Calculated properties

We ran GGA-PBEsol on TiAgAl2 [#119] and found that its ρ × λ (directional average) is 9.908 10⁻¹⁶ Ω m², its (ρλ)_ab is 11.90 10⁻¹⁶ Ω m², its ρλ along the c-axis is 7.424 10⁻¹⁶ Ω m², its Poisson's ratio νH in the Hill approximation is 0.296, its longitudinal sound velocity vl (polycrystalline) is 5.831 km s⁻¹ and its aggregate shear-wave velocity VS is 3.137 km s⁻¹.
We ran r²SCAN on CsMgIrF6 [#74] and found that its ΔEf is -2.7 eV/atom.
We ran r2SCAN+rVV10 on BaAuTeF [#67] and found that its mass density is 7.73 g/cm^3 and its signed distance to the hull of all other phases (positive above) is 14 meV atom⁻¹.
We ran GGA-PBE on TmS [Fm-3m] and found that its mass density is 8.34 g/cm^3, its signed distance to the hull of all other phases (positive above) is -150 meV atom⁻¹ and its electronic DOS g(EF) is 0.44 per eV per atom.
We ran PBEsol+DMFT at 600 K on YMnFeO4 [C2/m] (double counting: following, kelvin: 600) and found that its relative DMFT spectral weight of the magnetic ions at the poorer gap edge (taken as 0 for no gap or a gap set by a wide band) is 28 %.
When AgAl3 [Cmmm] is calculated with EAM (force field), the average volume per atom is 17 Å^3/atom.
We ran GGA-PBE on a (10-10)-oriented Ru surface (14.1 Å film) and found that its γ_surf is 3.0 J/m^2.
When AcBiO2Se [#38] is calculated with r²SCAN, the static εr is 26.
When BeCl2 [#14] is calculated with r2SCAN+rVV10, the ΔEf is -1.7 eV/atom. Experiment gives BeCl2 (phase not stated) a formation enthalpy of -1.77 eV/atom (298 K).
When TaBeB [#187] is calculated with GGA-PBE, the mass density is 11.14 g/cm^3, the atomization energy per atom is 6.72 eV/atom and the electronic DOS g(EF) is 0.06 per eV per atom.
When rock-salt TiC [#225] is calculated with GGA-PBE, the N(E) within ~0.2 eV of EF is 0.151 states/eV per atom, the mean magnitude of the group velocity on the Fermi surface is 5.642 10⁵ m/s, the orientationally averaged unscreened plasma frequency is 3.567 eV and the ρ × λ (directional average) is 23.66 10⁻¹⁶ Ω m².
We ran r2SCAN+U on Sr3Ni4O12 [#187] and found that its mass density is 4.81 g/cm^3 and its electronic DOS g(EF) is 0.48 per eV per atom.
When MgIr2Si [#225] is calculated with GGA-PBEsol, the mass density is 13.64 g/cm^3 and the electronic DOS g(EF) is 0.24 per eV per atom.
When PbFeGe3O7(OH)2·H2O [#11] is calculated with r2SCAN+U, the average volume per atom is 11 Å^3/atom.
When CeCoSi2 [#63] is calculated with r²SCAN, the average volume per atom is 17 Å^3/atom.
We ran r²SCAN on BiMnNbO6 [#149] and found that its mass density is 6.65 g/cm^3, its signed distance to the hull of all other phases (positive above) is 22 meV atom⁻¹ and its atomization energy per atom is 5.40 eV/atom.
When LuIrB2 [Pnma] is calculated with r²SCAN, the r.m.s. velocity on the Fermi surface is 3.26 10⁵ m/s.
We ran PBE+D3(BJ) on antifluorite K2Se [Fm-3m] and found that its theoretical lowest direct band-gap energy E_dir is 2.342 eV.
We ran BLYP on the (11-20) surface of CaZrNP [R3m] (5.3 Å film) (remark: doubtful: it includes the strain energy of another functional's geometry) and found that its γ_surf is 0.8 J/m^2.
We ran GGA-PBEsol on KNaEuTaO5 [#129] and found that its energy to promote an f electron to empty band states (Hubbard-I limit) is 8.4 eV.
When ordered In0.5Ga0.5P [#156] (on the lattice of InAlP2) is calculated with GGA-PBEsol, the me* is 0.09 m0. When In0.5Ga0.5P (alloy, F-43m) is measured, the electron mass is 0.092 m_e (film, optically detected cyclotron resonance).
When CsO3Br [#160] is calculated with GGA-PBEsol, the lowest optical phonon frequency at Γ (imaginary shown as negative) is 72.43 cm^-1.
When Ta3Ir3ZnSb2 [#44] is calculated with DD-RSH-CAM with spin-orbit coupling, the theoretical excess of the smallest direct bandgap over the fundamental bandgap at the DD-RSH-CAM level is 0.18 eV.
When ordered PbI1.5Br0.5 [#11] is calculated with r2SCAN+rVV10, the highest value of the Brillouin figure n⁷p²/(ρv) is 4093 10⁻⁹ m² s/kg.